According to r2SCAN+rVV10, AgAl5S8 [P4332] has a formation energy of -1.10 eV per atom.
At the HSE06+D3 level, AgAu4I5 [I-42m] shows a formation energy of 0.00 eV per atom.
According to DFT (LDA), Sn2CdO3 [Cmme] has a formation energy of -1.18 eV per atom.
At the DFT-r2SCAN level, Cs4Sb2O5 [Cm] shows a formation energy of -1.64 eV per atom.
At the DFT-PBEsol level, ReCoGe2 [P2_1] shows a formation energy of -0.07 eV per atom.
According to rev-vdW-DF2, an isolated sheet of Hf2ZrSe6 [C2/m] (1L) (remark: doubtful: it includes the strain energy of another functional's geometry) has a formation energy of -1.31 eV per atom.
According to r2SCAN+U, LiMnSiO4 [Cmcm] has a formation energy of -2.56 eV per atom.
According to DFT-r2SCAN, Zr4PdSb [I422] has a formation energy of -0.56 eV per atom.
At the DFT-HSE06 level, Na2TlAlS4 [I-4] shows a formation energy of -1.00 eV per atom.
According to DFT-r2SCAN, Na16PdO7 [Fm-3m] has a formation energy of -1.11 eV per atom.
At the DFT-PBE level, Tl3GaCl5 [P-3] shows a formation energy of -1.07 eV per atom.
According to DFT-r2SCAN, Li2La2Sb3As [P4mm] has a formation energy of -1.10 eV per atom.
According to DFT-r2SCAN, PtIn4 [I4_1/amd] has a formation energy of -0.34 eV per atom.
At the r2SCAN+rVV10 level, CsPt2O3 [R-3m] shows a formation energy of -0.87 eV per atom.
At the DFT-r2SCAN level, PaCu2Ge2 [C2/m] shows a formation energy of -0.33 eV per atom.
At the SevenNet-l3i5 (machine-learned potential) level, ilmenite-type lithium metaarsenate shows a formation energy of -1.57 eV per atom.
At the r2SCAN+rVV10 level, YFeI [P4/nmm] shows a formation energy of -0.49 eV per atom.
According to r2SCAN+U, Li2UF6 [P31m] has a formation energy of -3.61 eV per atom.
At the DFT-HSE06 level, Cs2LiTlF6 [Fm-3m] shows a formation energy of -2.52 eV per atom.
According to r2SCAN+rVV10, Rb2CuIrF6 [Fm-3m] has a formation energy of -2.17 eV per atom.
According to DFT-r2SCAN, CuAu-ordered CuInS2 [P-4m2] has a formation energy of -0.64 eV per atom. Measurements on CuInS2 (I-42d) find a formation enthalpy of -221.7 kJ/mol.
At the DFT-PBEsol level, TiPd3Cd2H [P4/mmm] shows a formation energy of -0.47 eV per atom.
According to DFT-PBE, Rb3GdF6 [P21/c] has a formation energy of -3.28 eV per atom.
At the DFT (LDA) level, CdSnSeTe [P3m1] shows a formation energy of -0.28 eV per atom.
According to r2SCAN+D4, BiOF [Cmcm] has a formation energy of -1.95 eV per atom.
According to MACE-MPA-0 (machine-learned potential), InAlNSb [R3m] has a formation energy of -0.07 eV per atom.
At the revPBE level, WMoC [I4_1md] (remark: doubtful: it includes the strain energy of another functional's geometry) shows a formation energy of -0.05 eV per atom.
According to DFT-r2SCAN, IrPb [Pm-3m] has a formation energy of 0.61 eV per atom.
At the DFT-r2SCAN level, AlB2-type CaSi2 [P6/mmm] shows a formation energy of -0.34 eV per atom. In the lab, CaSi2 (C12, R-3m) shows a formation enthalpy of -151 kJ/mol, or -0.522 eV/atom (298 K).
According to DFT-PBE, Sm5Ru2 [C2/c] has a formation energy of -0.25 eV per atom.
According to DFT-PBE, TaMnCo2As2 [I-42d] has a formation energy of -0.31 eV per atom.
According to RPBE, NbTa2C3 [I4/mmm] has a formation energy of -0.65 eV per atom.